Computed values

## RbGe3As3 [Pnma], O on As's site, site 4c at 0.12 0.25 0.42
r²SCAN+rVV10 with HSE06 band edges results
remark: further charges may be stable
(−/+) charge transition level above the VBM: 0.57 eV
(−/+) charge transition level below the CBM: 0.65 eV

## InVO4 [Cmcm]
RPBE results
orientation-averaged shear modulus G: 38.9 GPa
isotropic Young's modulus: 99.4 GPa
polycrystalline Poisson's ratio ν: 0.276
elastic constant C$_{11}$: 179 GPa
elastic constant C$_{12}$: 56.9 GPa
elastic constant C$_{13}$: 57.7 GPa

## ordered MgTe$_{0.5}$S$_{0.5}$ [P3m1], substitutional Cl impurity at the S site, at the allowed chemical potentials that minimize its formation energy
r²SCAN+rVV10 with HSE06 band edges results
remark: further charges may be stable
formation energy (charge +1, Fermi level at VBM): -1.11 eV

## AsCl$_{3}$ (butter of arsenic) [R$\bar{3}$], under an applied pressure of 1.5 GPa
G0W0+BSE results
binding energy of the lowest Q = 0 exciton: 1.094 eV
E$_{opt}$ (first bright exciton): 4.659 eV
589 nm refractive index with excitonic contributions included: 1.975

## Ag$_{2}$SbTeSe$_{4}$ [C2/c]
r²SCAN results
plasma frequency: 2.73 eV
root-mean-square Fermi velocity: 4.37 ×10⁵ m/s
ρ$_{0λ}$ product: 31.2 ×10⁻¹⁶ Ω m²
smallest intraband plasma frequency: 2.40 eV
highest plasma frequency ω$_{p}$ in any direction: 3.05 eV
best-axis ρλ: 26.2 ×10⁻¹⁶ Ω m²

## CaCd$_{2}$C$_{3}$N$_{6}$ [C2/m]
mTASK results
direction-averaged hole mass m$_{h}$ (harmonic mean): 1.335 m_e

## Rb$_{3}$Fe$_{2}$S$_{4}$ [Pnma]
r²SCAN+rVV10 results
vib. free energy (50 K): 30 meV atom⁻¹
vib. free energy (100 K): 24 meV atom⁻¹
vib. free energy (200 K): 2 meV atom⁻¹
vib. free energy (298 K): -31 meV atom⁻¹
vib. free energy (600 K): -175 meV atom⁻¹
vib. free energy (1000 K): -426 meV atom⁻¹

## ScGa$_{2}$Cl$_{5}$ [C2/c]
r²SCAN+rVV10 results
E above hull: 89 meV atom⁻¹
crystal binding energy relative to isolated atoms: 3.74 eV/atom
ρ: 3.03 g/cm3

## W$_{2}$MoGeC$_{4}$ [P3m1], lattice parameters set to W$_{2}$MoSiC$_{4}$ values
HSE12s+SOC results
density of states N(E) averaged over approximately E$_{F}$ ± 0.2 eV: 0.341 states/eV per atom

## CaHfAs$_{2}$ [R$\bar{3}$m]
HSE06 results
calculated band gap: 0.00 eV

## Pt$_{3}$Ir$_{3}$GeSi$_{2}$ [P$\bar{6}$2m]
PBEsol results
minimum optical phonon frequency ω$_{min}$ at the Γ point (imaginary modes negative): -86.60 cm^-1

## Tl$_{4}$Mg$_{3}$Cl$_{10}$ [I4/mmm]
HSE06 results
calculated band gap: 5.09 eV

## Hf$_{2}$ZrTaCo$_{8}$ [R3m]
r²SCAN results
partial DOS of Hf 5d states at E$_{F}$ per eV and Hf atom: 0.55
partial DOS of Zr 4d states at E$_{F}$ per eV and Zr atom: 0.82
partial DOS of Ta 5d states at E$_{F}$ per eV and Ta atom: 1.52
partial DOS of Co 3d states at E$_{F}$ per eV and Co atom: 0.43

## antiperovskite manganese nickel nitride
r²SCAN results
atomic volume: 11.7 Å3/atom
measured: volume 11.74 Å³/atom (diffraction)

## Al$_{0.6}$Sc$_{0.4}$O$_{1.29}$N$_{0.14}$ gate dielectric on GaN
r²SCAN with hybrid band edges results
remark: a learned potential made the glass
ΔE$_{v}$ (hole barrier): 0.646 eV

## Ca$_{2}$MnZnO$_{2}$SeS [P3m1]
SOGGA results
highest spin magnetic moment among all atomic sites: 4.242 Bohr magnetons

## Sr(AsF$_{6}$)(BF$_{4}$) [Pnma]
r²SCAN results
density of states effective mass for electrons: 1.2 m_e
effective density of states in the conduction band at room temperature: 3.4e+19 per cm³
CB1–CB2 separation: 0.22 eV
effective mass of a hole (m*$_{h}$): 28 m_e
hole density-of-states effective mass: 14 m_e
effective valence band density of states (300 K): 1.3e+21 per cm³

## NaCm(SO4)2 [P-1]
r²SCAN results
E$_{f}$: -2.19 eV/atom

## Cd$_{2}$ZnTe$_{2}$Se [Cmc2$_{1}$], substitutional Li impurity at the Cd site
r²SCAN+rVV10 with HSE06 band edges results
(−/0) charge transition level above the VBM: 0.06 eV
(−/0) charge transition level below the CBM: 1.69 eV

## KCd$_{4}$P$_{3}$ [R$\bar{3}$m]
HSE06 results
calculated band gap: 0.62 eV

## CsNaTiO3 [Cmcm], Na vacancy
DD-RSH-CAM results
remark: further charges may be stable
(−/0) charge transition level above the VBM: 2.13 eV
(−/0) charge transition level below the CBM: 5.07 eV

## vacancy-ordered double perovskite rubidium hexachloroplumbate(IV) [Fm$\bar{3}$m], lattice parameters set to Rb$_{2}$PoCl$_{6}$ values
r²SCAN+SOC results
calculated band gap: 1.67 eV

## P-421m BaSe3(001) on P41212 SiO2(001)
r²SCAN+rVV10 with HSE06 band edges results
barrier height for holes going from the film to the substrate: 3.42 eV
barrier height for electrons going from the substrate to the film: -2.28 eV

## BaLaNpO$_{6}$ [P$\bar{3}$1c]
r²SCAN results
E above hull: 102 meV atom⁻¹
crystal binding energy relative to isolated atoms: 6.18 eV/atom
ρ: 6.10 g/cm3
formation energy with SOC: -3.182 eV/atom

## ScHf2AuN [P4/mmm]
r²SCAN results
E$_{f}$: -1.14 eV/atom

## B2 PtAl [Pm$\bar{3}$m]
PET-OMat-S (machine-learned potential) results
atomic volume: 14.8 Å3/atom

## MgPt3O6 [Cmmm], at 600 K
r²SCAN results
lattice contribution to the thermal conductivity along a within one grain of size 100 nm: 7.5 W m⁻¹ K⁻¹
grain-interior phonon thermal conductivity parallel to b at 100 nm grain size: 6.3 W m⁻¹ K⁻¹
c-axis κ$_{ph}$ within one 100 nm crystallite: 10 W m⁻¹ K⁻¹

## (111) cubic Laves phase LuAl$_{2}$ surface, top layer 3 Al, then Lu
r²SCAN results
work function φ: 4.39 eV

## CsRbK$_{2}$OI$_{2}$ [I4mm]
r²SCAN+rVV10 results
hole effective mass m$_{h}$* in the (001) plane: 1.7 m_e

## CuIn$_{2}$AsSe$_{2}$ [I$\bar{4}$m2]
r²SCAN+rVV10 results
lightness in the CIE L*a*b* color space: 62
CIELAB a* (+ red, − green): -2
color parameter b*: 1
CIELAB chroma C*: 2

## V$_{2}$AlB$_{6}$ [P6/mmm]
r²SCAN results
maximum ρλ over the transport axes: 18.1 ×10⁻¹⁶ Ω m²

## C$_{6}$H$_{10}$Cl$_{2}$N$_{2}$ [P$\bar{1}$]
r²SCAN+rVV10 results
atomic volume: 9.8 Å3/atom
measured: volume 10.32 Å³/atom (293 K, diffraction)